First-principles data

formula, space group, system, functional, remark, result, expt.
monoclinic Ce1 Se6 U2, C2/m, -, r2SCAN+rVV10, -, volume per atom 31.1 A^3/atom, -
In6AlSb7, R3m, -, r2SCAN meta-GGA, -, "minimum optical phonon frequency ω_min at the Γ point (imaginary modes negative) 21.39 cm^-1; directionally averaged lattice thermal conductivity κ_L at 300 K 11.37 W/m·K; phonon thermal conductivity perpendicular to the c-axis at 300 K 12.44 W/m·K; κ_L,c(300 K) 9.231 W/m·K; directionally averaged lattice thermal conductivity at 300 K without isotope scattering 11.44 W/m·K", -
monoclinic Ge1 S1 Se1, P2₁/c, antisite selenium on the germanium sublattice, r2SCAN+rVV10 with HSE06 band edges, further charges may be stable, zero-phonon transition energy for electron capture by the q = +2 defect 1.67 eV; reorganisation energy λ for electron capture by a centre of charge +2 0.48 eV; mean phonon energy ħω for electron capture at q = +2 23 meV; lower bound on the HR factor for electron capture at charge +2 20.4; classical electron capture barrier ΔE_b (initial charge +2) 0.75 eV; luminescence band maximum for radiative capture of an electron by the defect with charge +2 1.19 eV, -
monoclinic Ru1 V1, P2/m, -, r2SCAN meta-GGA, -, volume per atom 13.4 A^3/atom, Ru1 V1 (Pm-3m): volume 13.50 Å³/atom (diffraction)
orthorhombic Cu3 Ga1 Te4, Pmn2₁, -, r2SCAN+rVV10, -, net magnetization 0.00 μB/atom, -
rhombohedral ordered ZnAl₁.₅Ga₀.₅Se₄, R3̄m, -, GAM, -, compression modulus 55 GPa, -
monoclinic Ag2 Mg1 S1 Se3 Si1, Cm, -, r2SCAN meta-GGA, -, first-neighbor distance r(Si–S) 2.15 Å; first-neighbor distance r(Si–Se) 2.29 Å; first-neighbor distance r(Mg–S) 2.49 Å; first-neighbor distance r(Ag–S) 2.52 Å, -
rhombohedral Li1 Mg1 Sc1 Se2 Te1(0001), R3m, -, r2SCAN meta-GGA, -, surface energy σ 0.32 J/m^2, -
ilmenite-type ZnTiO₃, -, under uniaxial strain of +0.75% in the [0001] direction, PET-OMat-S+D3(BJ) (machine-learned potential), -, volume per atom 10.5 A^3/atom, -
Pnnm PtGe2(010) on Pc Ag2ZnSiS4(010), -, -, r2SCAN+rVV10 with HSE06 band edges, this method failed a lab check: a barrier's change between two metals on one substrate, barrier height Φ_Bn 1.46 eV; barrier height Φ_Bp 1.52 eV, -
tetragonal Ca2 Cu1 Sr1, P4mm, -, r2SCAN meta-GGA, -, theoretical E_gap 0.00 eV, -
Ag₂ZnSnS₄(001) (I4̄2m) contacted by TbAs(100) (Fm3̄m), -, -, r2SCAN+rVV10 with HSE06 band edges, this method failed a lab check: a barrier's change between two metals on one substrate; 4f levels left out, barrier height Φ_Bn 0.314 eV; barrier height Φ_Bp 1.01 eV, -